Computed values

Compound	Space group	System	experiment	Functional	Remark	Result
InTa3O9	P21/m	-	-	r2SCAN shifted to the HSE06 gap	-	lowest photon energy with direct absorption coefficient α_dir ≥ 1 μm⁻¹ 4.85 eV; computed optical absorption onset relative to Eg 0.35 eV; lowest photon energy with direct absorption coefficient α_dir ≥ 10 μm⁻¹ 5.07 eV; linear absorption coefficient (direct transitions, 589 nm) 0.00 per μm; maximum theoretical PV efficiency for a 0.5-micrometer-thick absorber (direct absorption only) 0.0 %
LiCaAlF₆	P-31c	-	density 2.99 g/cm³ (trigonal, 300 K)	r²SCAN	-	energy above the convex hull 0.0 meV per atom; cohesion energy 5.26 eV atom⁻¹; theoretical density 3.00 g cm⁻³
RbMnP	P4/nmm	-	-	r2SCAN+rVV10	-	average Bader volume of Rb 27.7 Å3; average Bader volume of Mn 13.6 Å3; average Bader volume of P 30.8 Å3
BaYCuSeS2	Cmcm	-	-	HSE06 + SOC	-	σa/τ (undoped, 900 K) 4.4e-05 ×10¹⁸ per Ω m s; relaxation-time-normalized electrical conductivity of the undoped crystal parallel to the b axis at 900 K 1.4e-05 ×10¹⁸ per Ω m s; σcc/τ at zero doping and T = 900 K 2.2e-05 ×10¹⁸ per Ω m s
Y2CuGaGe2	Pmm2	-	-	r²SCAN	-	ε″ (interband, 3 eV) 12; ε″ (interband, 5 eV) 9.5
Li₃Nd₂YSe₆	C2/m	-	-	r²SCAN	4f levels left out	energy above the convex hull 2 meV per atom; theoretical density 4.94 g cm⁻³
HgMg₃S₂Se₂	Pmm2	-	-	r²SCAN	-	wavenumber of the lowest-lying optical phonon at the Brillouin zone centre (negative if imaginary) 29.03 1/cm
PaPuGe2O8	I-4m2	-	-	r²SCAN	-	magnetization M 0.4 μ_B/atom
BeSe	P4/nmm	-	-	r2SCAN+D3(BJ)	-	wavenumber of the lowest-lying optical phonon at the Brillouin zone centre (negative if imaginary) 138.0 1/cm; mean phonon thermal conductivity κph at a temperature of 300 K 33.41 W/(m K); κph(300 K) perpendicular to the c axis 48.74 W/(m K); lattice thermal conductivity parallel to c (300 K) 2.750 W/(m K); average lattice thermal conductivity of the isotopically pure crystal at room temperature 37.06 W/(m K)
V₂Pd₆Zn	Fmmm	-	-	r²SCAN	-	3d-projected electron count per V site in the occupied bands 3.7; EF-referenced center of mass of the occupied V 3d partial DOS -2.20 eV; 4d-projected electron count per Pd site in the occupied bands 9.3; EF-referenced center of mass of the occupied Pd 4d partial DOS -3.15 eV; 3d-projected electron count per Zn site in the occupied bands 10; EF-referenced center of mass of the occupied Zn 3d partial DOS -7.20 eV
Al₈CON₆	Pmn2₁	-	-	r²SCAN	-	theoretical density 3.22 g cm⁻³; decomposition energy ΔEd (compound minus competing phases) 24 meV per atom; cohesion energy 5.82 eV atom⁻¹
B₄TeO₈	C2/c	300 K	-	r²SCAN	-	median mean free path Λ of thermal energy carriers 29 nm; median phonon group velocity (heat-carrying modes) 3.8 km/s; median τ of heat-carrying phonons 9.3 ps
K₂ScInO₄	P-6m2	m/n superlattice, m = 2, n = 2	-	DD-RSH-CAM	-	median optical excitation energy 11.34 eV
Sc₅CoGa₄	P4/mmm	-	-	r²SCAN	-	on-site magnetic moment m_Co 1.49 Bohr magnetons
Y₂NiSi	Amm2	-	-	r²SCAN	-	absorption cross section per unit volume of a small sphere in water from 400 to 700 nm 22 μm²/μm³; absorption cross section per unit volume of a small sphere in water from 700 to 1350 nm 6.0 μm²/μm³
La₅Te₆	C2/m	-	-	r2SCAN+rVV10	-	cell volume per atom 36 Å³/atom
C6H6CdN4O4	P-1	holes	-	r2SCAN + SOC	The holes are so heavy that they may hop rather than move in bands, which the calculation assumes	maximum power factor divided by relaxation time at room temperature 4.2 ×10¹⁰ W/(m K² s); maximum power factor divided by relaxation time at 600 K 3.3 ×10¹⁰ W/(m K² s); maximum power factor divided by relaxation time at 900 K 3.2 ×10¹⁰ W/(m K² s)
CuMg₂GaSe₄	I-42m	zinc substitutional on gallium (ZnGa)	-	r2SCAN with HSE06 band edges	further charges may be stable	acceptor ionization energy (0/-1) 0.53 eV; transition level ε(0/-1) measured down from the CBM 1.68 eV
Rb₃BeH₅	I4/mcm	-	-	r²SCAN	-	cell volume per atom 18 Å³/atom
Al4Cr2O9	P-3c1	(10-10) surface, ending in O over Al2O2	-	r2SCAN+U	-	site-projected magnetic moment of the outermost Cr atoms 2.36 Bohr magnetons
MgIn₆Sn₂	P-3m1	(10-11) facet, t_film = 8.2 Å	-	GGA-PBEsol	doubtful	near-Fermi-level density of states (DOS, window half-width ≈ 0.2 eV) 0.433 states/eV per atom
SnPtS₄	P-3m1	+1.5% uniaxial strain parallel to [1-100]	-	OFR2	-	computed minimum direct energy gap 1.480 eV
CsNaMg₂Bi₂	P4mm	-	-	HSE	-	computed direct gap Eg^dir 0.75 eV; bandgap calculated with spin–orbit coupling (SOC) 0.05 eV; computed smallest direct gap including spin–orbit coupling (SOC) 0.16 eV
Ba₂AuAlO₄	P4/mmm	-	-	LDA	doubtful: it includes the strain energy of another functional's geometry	ΔHf -2.6 eV atom⁻¹
GaAs	P4₂/mnm	electrons	-	HSE06 + SOC	-	Seebeck coefficient at 900 K and a carrier concentration of 1e+18 cm⁻³ -535 uV/K; Seebeck coefficient at 900 K and a carrier concentration of 1e+19 cm⁻³ -340 uV/K; Seebeck coefficient at 900 K and a carrier concentration of 1e+20 cm⁻³ -173 uV/K
stibnite Sb2S3	Pnma	-	volume 24.16 Å³/atom (diffraction)	r2SCAN+D4	-	cell volume per atom 25 Å³/atom
Sr₂MnHfO₆	C2/m	-	-	r2SCAN+U and HSE06	-	ωLO,max 774 1/cm
Rb₂K₂BeAs₂	R-3m	-	-	r2SCAN+rVV10	-	u_rms of Rb along c at 298 K 0.164 Å; root mean square atomic displacement (Rb, ⊥ c, 298 K) 0.182 Å; u_rms of K along c at 298 K 0.240 Å; root mean square atomic displacement (K, ⊥ c, 298 K) 0.166 Å; u_rms of Be along c at 298 K 0.156 Å; root mean square atomic displacement (Be, ⊥ c, 298 K) 0.141 Å
ordered Ga₀.₅Al₀.₅P	P-4m2	at a pressure of 4.5 GPa	-	r²SCAN	-	wavenumber of the lowest-lying optical phonon at the Brillouin zone centre (negative if imaginary) 120.2 1/cm; mean phonon thermal conductivity κph at a temperature of 300 K 62.46 W/(m K); κph(300 K) perpendicular to the c axis 66.54 W/(m K); lattice thermal conductivity parallel to c (300 K) 54.31 W/(m K); average lattice thermal conductivity of the isotopically pure crystal at room temperature 64.15 W/(m K)
FrNaAg2Po2	P-3m1	-	-	r2SCAN+rVV10	-	effective mass of electrons in the (001) plane 0.033 m_e; c-axis electron effective mass 0.098 m_e
melt-quenched amorphous In₀.₄₉Zn₀.₂₆Sn₀.₂₅Ox	-	-	-	r2SCAN+rVV10	a learned potential made the glass; this method failed its lab check; its conductivities tend to be low	Allen–Feldman (AF) thermal conductivity at room temperature 0.775 W/(m K); heat diffusivity at room temperature 0.307 mm²/s
Zn₂P₂S₆	C2/m	holes	-	HSE06 + SOC	-	Seebeck coefficient at 900 K and a carrier concentration of 1e+18 cm⁻³ 707 uV/K; Seebeck coefficient at 900 K and a carrier concentration of 1e+19 cm⁻³ 509 uV/K; Seebeck coefficient at 900 K and a carrier concentration of 1e+20 cm⁻³ 312 uV/K; Seebeck coefficient at 900 K and a carrier concentration of 1e+21 cm⁻³ 131 uV/K